Reported measurements

- Sr2MnGe2O7 (P-421m, Z = 2, 295 K, powder XRD): unit cell volume (lab-measured) 365.3 Å³, or 15.22 Å³ per atom
- ThPb3 (L1_2, Pm-3m, Z = 1): unit cell volume (lab-measured) 114.3 Å³, or 28.57 Å³ per atom
- CuCrO2 (F5_1, R-3m, hexagonal axes, Z = 3): unit cell volume (lab-measured) 131.5 Å³, or 10.96 Å³ per atom
- Be3P2 (tetragonal, I41/acd, Z = 32, single crystal, single-crystal X-ray diffraction): unit cell volume (lab-measured) 2130 Å³, or 13.31 Å³ per atom
- BaSm2CoO5 (Immm, 18 atoms per cell, diffraction): unit cell volume (lab-measured) 261.7 Å³, or 14.54 Å³ per atom
- BeTl2F4 (Pnma, 28 atoms per cell, 200 K, diffraction): unit cell volume (lab-measured) 470 Å³, or 16.79 Å³ per atom
- LaN (Fm-3m, 8 atoms per cell, powder X-ray diffraction): unit cell volume (lab-measured) 148.8 Å³, or 18.60 Å³ per atom
- In4Te3 (Pnnm, 28 atoms per cell, diffraction): unit cell volume (lab-measured) 885.4 Å³, or 31.62 Å³ per atom